Computed values

## RuAl [R-3m]
PBEsol results
cell parameter a: 4.209 Å
c lattice constant: 5.151 Å
density: 8.073 g/cm³
average nearest-neighbor distance ⟨dNN⟩: 2.575 Å
mean Ru–neighbor distance (8 nearest neighbors): 2.577 Å
experimental value: RuAl (B2, Pm-3m): density = 7.95 g/cm³

## rhombohedral LaGaO3, temperature: 300
r2SCAN results
largest eigenvalue of κ_lat (r2SCAN, phonon BTE, T = 300 K): 3.97 W m⁻¹ K⁻¹
lattice thermal conductivity along the least conductive direction at 300 K (BTE, r2SCAN): 3.05 W m⁻¹ K⁻¹
κL,max/κL,min at 300 K (r2SCAN, BTE): 1.30
isotope-pure κph at T = 300 K, averaged over directions (BTE, r2SCAN): 3.36 W m⁻¹ K⁻¹
average frequency-normalised phonon broadening at 300 K at the r2SCAN level: 3.9 %
off-diagonal share of the lattice thermal conductivity at 300 K from r2SCAN Boltzmann transport: 16 %

## Mn2Cu3ZnAl2 [P-4m2]
r2SCAN results
density: 6.61 g/cm³
ΔE vs. competing phases: 30 meV per atom
E_coh per atom: 3.55 eV/atom
density of states at the Fermi level: 0.25 per eV per atom

## CaMg3Mn2N4 [P3m1]
r2SCAN results
density: 3.84 g/cm³
E_coh per atom: 4.02 eV/atom

## Na2BiSb [P2_1/c]
HSE06 results
calculated band gap: 0.6 eV

## PtSe [P4/mbm]
r2SCAN results
net magnetization: 0.0 μB/atom

## NaAsH2 [C2]
r2SCAN results
high-frequency dielectric constant ε∞ (r2SCAN): 4.13

## defect chalcopyrite ZnGa2Se4
r2SCAN+rVV10 results
density: 5.21 g/cm³
ΔE vs. competing phases: -28 meV per atom
E_coh per atom: 3.41 eV/atom
experimental value: density = 5.21 g/cm³ (defect chalcopyrite, structure assignment uncertain)

## MoTe2, doped with 10^18.4 cm⁻³ Sb, grown at 650 °C with anion share 0.3
VASP (PBEsol) results
remark: in holes, at the solubility limit
log10 of the doping limit per cubic centimeter: 18.45

## SiRuGe [P4/nmm]
r2SCAN results
bulk modulus B0: 164 GPa

## ZrW2 [Fd-3m], +1% biaxial strain in the (110) plane
r2SCAN results
intrinsic resistivity at 300 K: 12 μΩ-cm

## BaBe2Se3 [Cmcm]
r2SCAN results
density: 4.71 g/cm³
ΔE vs. competing phases: 40 meV per atom
E_coh per atom: 4.25 eV/atom

## TiMoN [R3m]
LDA results
mean atomic volume: 12 Å^3/atom

## MgCN2 [R-3m], under biaxial strain of -1.2% in the (0001) plane
r2SCAN results
strain component in the direction normal to (0001): 0.358 %

## rock-salt ZrN
r2SCAN results
DOS within ~0.2 eV of EF: 0.324 states/eV per atom
mean magnitude of the group velocity on the Fermi surface: 10.47 10⁵ m/s
ħω_p (directional average): 8.919 eV
direction-averaged resistivity scaling figure of merit (ρ0λ): 6.652 10⁻¹⁶ Ω m²
experimental value: ZrN (Fm-3m): plasma energy = 8.07 eV (film, 295 K, Drude-Lorentz fit to published optical spectra)

## rock-salt LaSb [Fm-3m]
r2SCAN+rVV10 results
density: 6.21 g/cm³
ΔE vs. competing phases: -270 meV per atom
E_coh per atom: 5.03 eV/atom
density of states at the Fermi level: 0.07 per eV per atom
experimental value: cohesive energy = 913 kJ/mol (heats of formation)